We ran r²SCAN+U on FeHPO<sub>4</sub> [P2<sub>1</sub>, no. 4] and found that its V/N is 10.6 Å^3/atom.
When 3R-CaSi2 [R-3m] (at 4 GPa) is calculated with PET-MAD-S 1.6 (machine-learned potential), the V/N is 21.2 Å^3/atom. Experiment gives CaSi2 (P-3m1) at ambient pressure a volume of 22.25 Å³/atom (diffraction).
When SnAl2 [P6222] is calculated with PET-OMAD-S (machine-learned potential), the V/N is 20.0 Å^3/atom.
We ran PBE on cubic perovskite KNiF<sub>3</sub> and found that its V/N is 13.4 Å^3/atom.
When As<sub>4</sub>Se<sub>5</sub>I<sub>2</sub> [R-3m, no. 166] is calculated with r²SCAN+rVV10, the V/N is 26.1 Å^3/atom.
When magnesite (MgCO<sub>3</sub>) [R-3c, no. 167] (+1.6% biaxial strain in the (10-10) plane) is calculated with PBEsol, the V/N is 9.5 Å^3/atom. In experiments on unstrained MgCO3 (R-3c), the volume is 9.29 Å³/atom (diffraction).
When YGa<sub>2</sub> [P6/mmm, no. 191] is calculated with AM05, the V/N is 20.2 Å^3/atom. Experiment gives it a volume of 21.05 Å³/atom (diffraction).
When M'-YTaO<sub>4</sub> is calculated with PBEsol, the V/N is 12.1 Å^3/atom. Experiment gives it a volume of 12.25 Å³/atom (diffraction).
We ran rigid-ion Morse (force field) on MgZnO2 [P-4m2] (-0.8% biaxial strain in the (100) plane) and found that its V/N is 11.8 Å^3/atom.
When La2MgBi2 [P4/mbm] is calculated with r2SCAN, the V/N is 32.4 Å^3/atom.
When MgCdSe<sub>2</sub> [P3m1, no. 156] is calculated with PBEsol, the V/N is 27.2 Å^3/atom.
When ErOBr [P4/nmm, no. 129] is calculated with PBE, the V/N is 22.9 Å^3/atom.